Simulation summary

Calculations on cubic nickel chromite with PBE+D3 (remark: D3 may have made this false) yield a spin moment of Ni of 1.29 μB and a spin moment of Cr of 2.25 μB. Experimentally, NiCr2O4 (Fddd) has an ordered moment of 1.83 μB (for Ni, 2 K, neutron powder diffraction) and an ordered moment of 1.49 μB (for Cr, 2 K, neutron powder diffraction).